First-principles data

Q: What does DFT-PBEsol give for InGaP2 (R3m) (on the lattice of InGaAs2)?
A: The lowest zone-center optical phonon frequency (negative if imaginary) is 50.43 cm-1.

Task: estimate the DFT-PBEsol result for Ga4PAsSb2 (Pmm2).
Answer: lowest zone-center optical phonon frequency (negative if imaginary) 54.15 cm-1

Q: What does r2SCAN+D3(BJ) give for VMoNbS6 (Cm) (+2% biaxial strain in (001), no Poisson relaxation)?
A: The lowest zone-center optical phonon frequency (negative if imaginary) is 117.7 cm-1.

Task: estimate the DFT-HSE06 result for chalcopyrite CuInTe2 (under biaxial strain of -0.5% in the (110) plane).
Answer: lowest zone-center optical phonon frequency (negative if imaginary) 51.16 cm-1

Task: estimate the DFT-PBEsol result for kesterite Cu2ZnSnSe4 (I-4) (+2% biaxial strain in the (001) plane).
Answer: lowest zone-center optical phonon frequency (negative if imaginary) 58.30 cm-1, average κL at 300 K 6.674 W/m-K, lattice thermal conductivity perpendicular to the c axis at 300 K 6.773 W/m-K, lattice contribution to the c-axis thermal conductivity at 300 K 6.477 W/m-K and mean phonon thermal conductivity κph at 300 K, excluding phonon-isotope scattering 6.753 W/m-K
When Cu2ZnSnSe4 (I-4) is measured, the thermal conductivity is 3.75 W/(m K) (at slightly above 300 K, on a pressed powder). When unstrained Cu2ZnSnSe4 (I-4) is measured, the thermal conductivity is 3.2 W/(m K).

Q: What does MACE-MPA-0 (machine-learned potential) give for TaNb2C2 (R-3m)?
A: The lowest zone-center optical phonon frequency (negative if imaginary) is 128.6 cm-1.

Task: estimate the MACE-MPA-0 (machine-learned potential) result for Mo2TiZr2N5 (R3m).
Answer: lowest zone-center optical phonon frequency (negative if imaginary) 71.62 cm-1

Task: estimate the DFT-PBEsol result for MgAgPtZn (F-43m).
Answer: lowest zone-center optical phonon frequency (negative if imaginary) 98.04 cm-1, electron-phonon mass enhancement parameter λ 0.361 and electronic mean free path ℓ at 300 K 14.90 nm

Task: estimate the rVV10 result for Pb2CdI6 (P-31m) (under biaxial strain of -1.5% in the (0001) plane).
Answer: lowest zone-center optical phonon frequency (negative if imaginary) 18.22 cm-1

Task: estimate the DFT-HSE06 result for Ti2AgH2 (I4/mmm) (lattice parameters set to Ti2FeH2 values).
Answer: lowest zone-center optical phonon frequency (negative if imaginary) 123.7 cm-1

Q: What does DFT-r2SCAN give for BaScHg2Al2 (P-3m1)?
A: The lowest zone-center optical phonon frequency (negative if imaginary) is 60.35 cm-1.

Task: estimate the DFT-PBEsol result for BaGeF4 (P4/mmm).
Answer: lowest zone-center optical phonon frequency (negative if imaginary) -194.2 cm-1, average electronic part of the relative permittivity 3.109, polarization-averaged long-wavelength refractive index 1.763 and ne − no -0.036

Q: What does PET-OMAD-S+D3(BJ) (machine-learned potential) give for HgGa4As4Se (R3m)?
A: The lowest zone-center optical phonon frequency (negative if imaginary) is 19.77 cm-1.

Q: What does rigid-ion Morse (force field) give for B8 BaO (-2.4% strain applied along the [1-100] axis)?
A: The lowest zone-center optical phonon frequency (negative if imaginary) is 84.48 cm-1.

Q: What does DFT-HSE06 give for TaNbCrRu (P4mm)?
A: The lowest zone-center optical phonon frequency (negative if imaginary) is 117.3 cm-1.

Task: estimate the PET-MAD-S 1.6 (machine-learned potential) result for MgLaCuGa (F-43m).
Answer: lowest zone-center optical phonon frequency (negative if imaginary) 72.97 cm-1